When CaBaSiO$_4$ in Pnma is calculated with an estimate of Ce³⁺'s light (r²SCAN+U ΔSCF and a learned potential's force constants, scaled to measurement) (remark: in a strongly distorted host), the estimated E$_{em}$ (Ce³⁺, 5d→4f) is 3.03 eV.
When N-wollastonite (YSiO$_2$N) in C2/c is calculated with an estimate of Ce³⁺'s light (r²SCAN+U ΔSCF and a learned potential's force constants, scaled to measurement), the estimated E$_{em}$ (Ce³⁺, 5d→4f) is 3.08 eV.
We ran an estimate of Ce³⁺'s light (r²SCAN+U ΔSCF and a learned potential's force constants, scaled to measurement) on β-Y$_2$Si$_2$O$_7$ and found that its estimated E$_{em}$ (Ce³⁺, 5d→4f) is 3.32 eV.
When YLaI$_2$Cl$_4$ in R32 is calculated with an estimate of Ce³⁺'s light (r²SCAN+U ΔSCF and a learned potential's force constants, scaled to measurement), the estimated E$_{em}$ (Ce³⁺, 5d→4f) is 3.08 eV.
We ran an estimate of Ce³⁺'s light (r²SCAN+U ΔSCF and a learned potential's force constants, scaled to measurement) on GdSiBO$_5$ in P2$_1$/c and found that its estimated E$_{em}$ (Ce³⁺, 5d→4f) is 3.50 eV.
When YLu$_3$O$_6$ in R$\bar{3}$ is calculated with an estimate of Ce³⁺'s light (r²SCAN+U ΔSCF and a learned potential's force constants, scaled to measurement), the estimated E$_{em}$ (Ce³⁺, 5d→4f) is 2.21 eV.
We ran an estimate of Ce³⁺'s light (PBEsol ΔSCF and a learned potential's force constants, scaled to measurement) on AlGaMg$_2$BaN$_4$ in I$\bar{4}$ and found that its estimated E$_{em}$ (Ce³⁺, 5d→4f) is 2.27 eV.
When Mg$_4$Sr$_3$ON$_4$ in C2/m is calculated with an estimate of Ce³⁺'s light (r²SCAN+U ΔSCF and a learned potential's force constants, scaled to measurement), the estimated E$_{em}$ (Ce³⁺, 5d→4f) is 1.83 eV.